With DFT-r2SCAN, we obtain for Co4Ni5Ru in P3m1, #156 a formation energy per atom of 0.1 eV atom⁻¹.
With DFT-r2SCAN, we obtain for Ag4Au3Sn2 in C2/m a 4d orbital population per Ag atom (occupied states) of 9.9, a DOS-weighted average of E − E_F over occupied Ag 4d states of -4.77 eV, a 5d orbital population per Au atom (occupied states) of 9.7, a DOS-weighted average of E − E_F over occupied Au 5d states of -4.61 eV, a 5s orbital population per Sn atom (occupied states) of 1.7 and a DOS-weighted average of E − E_F over occupied Sn 5s states of -7.18 eV.
With DFT-PBEsol, we obtain for AlB2LuO6 in R-3, #148 a lowest optical-branch frequency at the BZ center (negative for an imaginary mode) of 136.1 cm-1, an orientationally averaged electronic relative permittivity ε_r,∞ of 3.432, a mean long-wavelength refractive index of 1.853 and a birefringence Δn (n_e − n_o) of -0.084.
With DFT-r2SCAN, we obtain for the (103) facet of As2Co2Eu in I4/mmm, #139 (terminated by Co over As) a sphere-integrated magnetic moment of the topmost cobalt atoms of 1.81 μB and a sphere-integrated magnetic moment of the topmost europium atoms of 6.77 μB.
Calculations on ordered HfTa0.5Nb0.5CrN3 in C2, #5 with DFT-HSE06 yield a calculated band gap of 0.0 eV.
With r2SCAN shifted to the HSE06 gap, we obtain for KMgO8S2 in P-1, #2 a long-wavelength refractive index of 2.50, a high-frequency relative permittivity of 6.25, a long-wavelength refractive-index anisotropy of 1.923, a double refraction for 589 nm light of 1.573 and an energy at which direct absorption first reaches 1 per micrometre of 0.87 eV.
In the lab, NiF2 (P42/mnm) shows a shear modulus of 45.9 GPa, a Poisson's ratio of 0.331 (rutile, 300 K, Hill average from single-crystal elastic constants, ultrasonic pulse), a C11 of 145 GPa (300 K, ultrasonic pulse superposition), a C12 of 110.4 GPa (300 K, ultrasonic pulse superposition) and a C13 of 90.9 GPa (300 K, ultrasonic pulse superposition). With revPBE, we obtain for rutile NiF2 in P42/mnm an orientation-averaged shear modulus G of 39.4 GPa, an isotropic Young's modulus of 104 GPa, a Poisson's ratio (polycrystalline average) of 0.316, a single-crystal elastic constant C11 of 118 GPa, a single-crystal elastic constant C12 of 79.7 GPa and a single-crystal elastic constant C13 of 71.0 GPa.
Calculations on In5S6Tl in P21/m, #11 with r2SCAN+rVV10 yield a first-neighbor distance r(In–S) of 2.50 Å and a first-neighbor distance r(Tl–S) of 3.13 Å.
With r2SCAN+rVV10, we obtain for a-In0.27Zn0.27Al0.25Sn0.21O1.47 (remark: a learned potential made the glass) a volumetric mass density of 5.591 g/cm3, an E-modulus of 112.393 GPa, a ⟨CN_cation⟩ of 4.984, an avg. bond length of 2.014 Å and a per-atom formation energy of -2.081 eV atom⁻¹.
With DFT (LDA), we obtain for Pd6ScSi4 in P-6m2, #187 a ρ_calc of 8.37 g/cm3, an energy above the lowest-energy combination of other phases of -9 meV per atom and a total density of states (TDOS) at E_F of 0.39 per eV per atom.
With r2SCAN+rVV10, we obtain for K4Pa3ScTe8 in R-3m, #166 a first-neighbor distance r(Sc–Te) of 3.00 Å, a first-neighbor distance r(Pa–Te) of 3.13 Å and a first-neighbor distance r(K–Te) of 3.42 Å.
Calculations on CrMoNi8 in P4/m, #83 with DFT-PBEsol yield a D(E) averaged from about 0.4 eV below to about 0.4 eV above E_F of 1.224 states/eV per atom, a G_Hill of 109.4 GPa, a modulus of elasticity (Hill average) of 286.8 GPa, a highest phonon frequency at q = 0 for the cell used in the calculation of 282.8 cm-1, an enthalpy of mixing ΔH_mix from the I4/m end members MoNi4 and CrNi4 of 4.941 meV per atom and a Hill-averaged Poisson ratio of 0.310.
With DFT-r2SCAN, we obtain for Al8Fe4U in I4/mmm, #139 a Fe-site V_zz of -3.46 ×10²¹ V/m² and a Fe quadrupolar asymmetry parameter η_Q of 0.07.
Calculations on ordered Zn0.875Hg0.125Se0.875Te0.125 in P3m1, #156 (+2% uniaxial deformation along [0001], cell otherwise fixed) with DFT-HSE06 yield an average nearest-neighbor distance ⟨d_NN⟩ of 2.516 Å, a shortest Zn–neighbor distance in the first coordination shell of 2.489 Å and a longest Zn–neighbour distance in the first coordination sphere of 2.689 Å.
Calculations on substitutional S on the N site (S_{N}) in Ba3N8O6P6 in P-3, #147 (on the 6g position, fractional coordinates 0.02, 0.33, 0.4) with r2SCAN with HSE06 band edges yield an E(+1/−1) - E_VBM of 3.62 eV, an E_CBM - E(+1/−1) of 2.41 eV, an E(−1/−2) - E_VBM of 4.00 eV, an E_CBM - E(−1/−2) of 2.03 eV, an E(−2/−3) - E_VBM of 4.80 eV and an E_CBM - E(−2/−3) of 1.23 eV.
Calculations on Ag3RhZn4 in P4/mmm, #123 with DFT-r2SCAN (remark: metallic, and in good metals electrons carry most of the heat) yield a K/G of 3.57, a speed of sound (longitudinal) of 4.15 km s⁻¹, a shear wave velocity of 1.87 km s⁻¹, a mean sound speed of 2.11 km s⁻¹, a Debye characteristic temperature of 255 K and an amorphous limit of the lattice thermal conductivity of 0.72 W/mK.